Compound & Symmetry & System & lab value & Method & Result \\
\hline
hexagonal LaHg$_2$ & P6/mmm & - & - & DFT (PBEsol) & S_298.15 159.09 J/(mol K) \\
hexagonal molybdenum phosphide & P6$_3$/mmc & - & MoP (P-6m2): Sommerfeld coefficient 2.38 mJ/(mol K²) (from the heat capacity, on a single crystal) & PBEsol with the coupling to phonons & Sommerfeld coefficient 2.97 mJ/(mol K²) \\
AlB2-type TiB2 & P6/mmm & - & heat capacity 42.87 J/(mol K) (polycrystal, 293 K, evaluated fit to published specific heat data) & r²SCAN, quasi-harmonic to first order, at constant pressure & heat capacity at constant pressure at 300 K (r2SCAN) 44.4 J/(mol K) \\
orthorhombic TiMoB$_4$ & Immm & - & - & PBEsol, harmonic & ratio of upper to lower edge frequency of the lowest phonon band gap (PBEsol, 1 if no gap) 1.31; E$_{ZPE}$ from PBEsol phonons 95.0 meV per atom; phonon entropy at 298 K calculated with the PBEsol functional 70.2 J/(mol K) \\
orthorhombic ZnAl$_2$GeN$_4$ & Pmn2$_1$ & element: Ge & - & r²SCAN+rVV10, harmonic & upper bound over lower bound of the lowest forbidden phonon frequency range (DFT-r2SCAN, 1 if there is none) 1.06; vibrational zero-point energy at the r²SCAN level 88.5 meV per atom; vibrational entropy S$_{vib}$ at 298 K (r2SCAN) 106.4 J/(mol K); Ge phonon band center from r2SCAN 287 cm^-1; average force constant of the Ge atoms from the r2SCAN meta-GGA 469 N/m; RMS displacement of Ge along one axis at 0 K (r2SCAN) 0.0323 Å \\
monoclinic RbBeP & C2/m & - & - & PBEsol, harmonic, at constant volume & constant-volume heat capacity at 298 K (PBEsol, harmonic approximation) 62.7 J/(mol K) \\
wurtzite BeO & P63mc & - & linear thermal expansion coefficient 9 10⁻⁶/K (wurtzite, ceramic), linear thermal expansion coefficient 8.5 10⁻⁶/K (in the basal plane, 301 to 1022 K), linear thermal expansion coefficient 8.9 10⁻⁶/K (along c, 301 to 1405 K), Grüneisen parameter 1.19 (298 K), heat capacity 25.76 J/(mol K) (300 K) & DFT (PBEsol) & min. optical phonon freq. at Γ (imag. as negative) 323.7 cm^-1; average linear CTE at 300 K 4.341 ×10⁻⁶ K⁻¹; α$_{⊥c}$(300 K) 4.518 ×10⁻⁶ K⁻¹; linear thermal expansion coefficient parallel to the c axis at 300 K 3.988 ×10⁻⁶ K⁻¹; macroscopic Grüneisen parameter at 300 K 0.910; constant-pressure heat capacity at 300 K 25.88 J/(mol K) \\
cubic In$_4$Sb$_3$P & P$\bar{4}$3m & - & - & DFT (PBEsol) & average linear CTE at 300 K 5.270 ×10⁻⁶ K⁻¹; macroscopic Grüneisen parameter at 300 K 0.605; constant-pressure heat capacity at 300 K 191.52 J/(mol K); S_298.15 332.80 J/(mol K) \\
alpha-NaFeO2 & R-3m & - & standard entropy 88 J/(mol K) (trigonal, 298 K); NaFeO2 (phase not stated): heat capacity 84.52 J/(mol K) (298.15 K, 98.6% pure) & harmonic phonons (r²SCAN+U, with PBEsol+U's Born charges) & first phononic bandgap edge ratio f$_{upper}$/f$_{lower}$ from r2SCAN+U (1 when there is no gap) 1; vibrational zero-point energy at the r2SCAN+U level 60.7 meV per atom; vibrational entropy at 298 K (r2SCAN+U) 74.4 J/(mol K); phonon heat capacity at 298 K in the harmonic approximation (r2SCAN+U) 80.4 J/(mol K) \\
antifluorite Mg2Ge & Fm-3m & at 3 GPa & Mg2Ge (Fm-3m) at ambient pressure: linear thermal expansion coefficient 15 10⁻⁶/K (300 K, quoted from Chung et al.), Grüneisen parameter 1.38 (high-temperature value, thermal expansion), heat capacity 16.62 cal/(mol K) (298 K), standard entropy 20.67 cal/(mol K) (298 K) & DFT (PBEsol) & min. optical phonon freq. at Γ (imag. as negative) 235.8 cm^-1; average linear CTE at 300 K 12.42 ×10⁻⁶ K⁻¹; macroscopic Grüneisen parameter at 300 K 1.296; constant-pressure heat capacity at 300 K 69.57 J/(mol K); S_298.15 84.51 J/(mol K) \\
orthorhombic MgNi$_2$P & Pnma & - & - & PBEsol+DMFT at 600 K with a fixed double counting & minimum of the magnetic-ion character at the VBM and at the CBM (DMFT, 0 if gapless or if the gap is set by a wide band) 0.0 %; electronic heat capacity coefficient by DMFT 4.4 mJ/(mol K²) \\
hexagonal ZrAl & P$\bar{6}$m2 & - & - & PBEsol, harmonic & ratio of upper to lower edge frequency of the lowest phonon band gap (PBEsol, 1 if no gap) 1; E$_{ZPE}$ from PBEsol phonons 37.8 meV per atom; phonon entropy at 298 K calculated with the PBEsol functional 56.6 J/(mol K) \\